formula, source, unit cell volume
"LiNi0.5Mn1.5O4 (alloy, spinel, P4_332, P4332, 56 atoms per cell, powder, XRD Rietveld refinement)", measured, "544.7 Å³, or 9.73 Å³ per atom"
"LaSi (Pnma, Z = 4, diffraction)", measured, "201.3 Å³, or 25.16 Å³ per atom"
"EuH2 (Pnma, Z = 4, diffraction)", measured, "170.4 Å³, or 14.20 Å³ per atom"
"Cd3As2 (α, body-centered tetragonal, I41/acd, Z = 32, single crystal, X-ray Weissenberg photographs)", measured, "4090 Å³, or 25.56 Å³ per atom"
"Pu (fcc, Fm-3m, 4 atoms per cell, phase stable below 750 K transition)", measured, "99.7 Å³, or 24.93 Å³ per atom"
"Cs2SnI6 (cubic K2PtCl6 type, Fm-3m, Z = 4, 300 K, powder XRD)", measured, "1578 Å³, or 43.83 Å³ per atom"